Computed values

Compound	Space group	Method	Remark	Result	experiment
BrClI₃Rb₅	R3m	a learned potential, at 300 K with vibrations, on a structure that the potential relaxed and DFT didn't	-	volume at room temperature from a machine-learned potential including vibrational effects 44.71 Å^3/atom	-
lithium metatitanate (Li₂TiO₃)	Immm	DFT (r2SCAN)	-	G 99 GPa; Young modulus 239 GPa	-
rutile ZnF2	P42/mnm	DFT-PBE	-	mean atomic volume 12.2 Å^3/atom	volume 11.56 Å³/atom (293 K, diffraction)
Al₂NP	Pmc2₁	HSE03	-	theoretical band-gap energy 1.15 eV	-
scandium tantalum nitride Sc₃TaN₄	Pm3̄m	DFT (r2SCAN)	-	mean atomic volume 11.0 Å^3/atom	-
scandium zirconium germanide ScZrGe	I4/mmm	DFT (r2SCAN)	-	net spin moment 0.00 μB/atom	-
cesium copper tin arsenide CsCuSnAs₂	I4̄m2	r2SCAN+rVV10	-	ρ_calc 5.83 g/cm3; energy above the convex hull of competing phases 75 meV atom⁻¹; atomisation energy per atom 3.19 eV per atom; Fermi-level density of states 0.12 per eV per atom	-
titanium dioxide (TiO₂)	Pnma	DFT (r2SCAN)	without LO-TO splitting	highest optical phonon frequency at Γ 723 cm-1	TiO2 (rutile, P42/mnm): highest zone-centre phonon 826 cm⁻¹ (Raman-active B2g mode)
strontium calcium vanadium oxide SrCa₂V₂O₈	R3̄	DFT (r2SCAN)	-	ρ_calc 3.89 g/cm3; energy above the convex hull of competing phases -23 meV atom⁻¹; atomisation energy per atom 6.04 eV per atom	-
dysprosium tungsten boride DyWB₄	Pbam	r2SCAN, Reuss's bound at 300 K	-	BR (300 K, r2SCAN) 224.6 GPa	-
wurtzite indium arsenide	-	hybrid DFT (HSE06)	-	mean atomic volume 28.5 Å^3/atom	InAs (F-43m): volume 27.79 Å³/atom (diffraction)
antiperovskite CLa₃Sn	-	r2SCAN+rVV10	-	ρ_calc 6.46 g/cm3; atomisation energy per atom 5.40 eV per atom; Fermi-level density of states 0.48 per eV per atom	-